DFT results

We ran DFT (r2SCAN) on ScNiP (space group #62) and found that its calculated density is 5.39 g cm⁻³, its energy relative to competing phases is -68 meV/atom, its energy of cohesion is 5.30 eV atom⁻¹ and its DOS at EF is 0.05 per eV per atom.

We ran DFT (r2SCAN) on BCAO (space group #148) (remark: the magnetic order is undecided) and found that its maximum magnetic moment on an individual atom is 2.57 Bohr magnetons, its saturation magnetisation μ_0M_s is 0.41 T and its E(lowest non-FM order) − E(FM) is 0.0 meV per magnetic atom. Experimentally, it has an ordered moment of 2.5 μB (single crystal, for Co, 1.8 K, VSM).

When rock-salt lead(II) selenide (space group #225) is calculated with DFT (PBE), the bulk modulus is 48 GPa. As measured, PbSe (Fm-3m) has a bulk modulus of 47.7 GPa (cubic, from elastic constants).

We ran DFT (PBE) on ZrCu2Cd (space group #225) and found that its volume per atom is 16.4 A^3/atom.